DFT (PBEsol) predicts that Co3RuAl2 (space group P4mm) has a lattice constant a of 2.829 Å, a lattice constant c of 8.852 Å, a density of 7.778 g/cm³, a mean distance to the nearest neighbour of 2.459 Å and a mean distance from Ru to its 14 nearest neighbours of 2.697 Å.
DFT (r2SCAN) gives a Se substitutional on Te in Zn4S3Te (space group Amm2) (1 in 4) a lattice constant a of 3.925 Å, a lattice constant b of 7.855 Å, a lattice constant c of 11.08 Å, a mean distance from the doped site to its 4 nearest neighbours of 2.416 Å and a change in volume per atom of -1.650 %.
DFT (r2SCAN) predicts that Pb3SnTi2O9 (space group P4/mmm) (at 1.5 GPa) has a lattice constant a of 3.985 Å, a lattice constant c of 11.90 Å, a density of 8.613 g/cm³ and a mean distance to the nearest neighbour of 2.128 Å.
In the lab, CuPS3 (P42/mnm) at ambient pressure shows a = 5.256, c = 15.066 Å (X-ray diffraction). hybrid DFT (HSE06) gives CuPS3 (space group P42/mnm) (at 4 GPa) a lattice constant a of 5.054 Å, a lattice constant c of 14.97 Å, a density of 3.313 g/cm³, a mean distance to the nearest neighbour of 2.068 Å, a shortest distance from P to its first shell of neighbours of 1.995 Å and a longest distance from P to its first shell of neighbours of 2.091 Å.